r²SCAN run on lanthanum rhodium silicide La2RhSi3 [P6/mmm, no. 191], (20-21) surface, RhSi3-terminated, with 4 La beneath finished: directionally averaged tensile surface stress = 1.0 N/m
r²SCAN run on Sr2Ir intermetallic [Fm-3m, no. 225] finished: formation energy = -0.12 eV per atom
r²SCAN run on BaPtAgSn2 intermetallic [P4/nmm, no. 129] finished: principal component of the electric field gradient at the barium site = 4.73 ×10²¹ V/m², quadrupole asymmetry parameter for barium = 0.00, unsigned quadrupole coupling constant (QCC) of Ba = 27.0 MHz, highest-frequency Ba NQR line = 13.5 MHz
r²SCAN run on CsTiAt3 [P63/mmc, no. 194] finished: mean-field transition temperature T_MF = 373 K, paramagnetic Curie temperature θ_p = -314 K
r²SCAN run on potassium titanium fluoride K2TiF6 [P63mc, no. 186] finished: minimum titanium–fluorine bond distance d_min = 1.87 Å, minimum potassium–fluorine bond distance d_min = 2.77 Å
HSE06 with spin–orbit coupling run on AlGaAs (18.75% Al)/gallium arsenide on GaAs(001) finished: CBO (second layer relative to the first layer) = -0.119 eV, VBO (first layer relative to the second layer) = -0.110 eV, calculated band gap E_g of the first layer = 1.534 eV, calculated band gap E_g of the second layer = 1.304 eV
GW (G0W0 from HSE06) run on orthorhombic LaScO3, +0.8% biaxial strain in the (001) plane finished: calculated lowest direct band-gap energy E_dir = 6.806 eV [experiment: unstrained LaScO3 (Pnma): band gap = 6.0 eV (onset of optical conductivity)]
r2SCAN+rVV10 shifted to the HSE06 gap run on rubidium cerium cadmium telluride RbCeCdTe3 [Cmcm, no. 63] finished: refractive index at 589 nm for light polarized along a = 2.54, n_b(589 nm) = 2.41, refractive index n in the crystallographic c direction at λ = 589 nm = 2.54
r²SCAN run on vanadium selenide V9Se8 [P1, no. 1] finished: elastic stiffness constant C44 = 47.5 GPa, elastic stiffness constant C55 = 41.3 GPa, elastic stiffness constant C66 = 26.6 GPa, elastic stiffness constant C14 = 3.0 GPa, elastic stiffness constant C15 = -2.3 GPa, elastic stiffness constant C16 = 2.0 GPa
r2SCAN+rVV10 run on TlYGeS4 [P21/m, no. 11] finished: CBM effective mass = 0.72 mₑ
r2SCAN with HSE06 band edges run on Sc(TeO3)F [Pnna, no. 52], H interstitial, in the growth that favours it most finished: defect formation energy E^f for a mid-gap Fermi level = 0.83 eV
r2SCAN+rVV10 run on cesium potassium sulfide CsK3S2 [P-4m2, no. 115] finished: calculated electronic band gap = 2.26 eV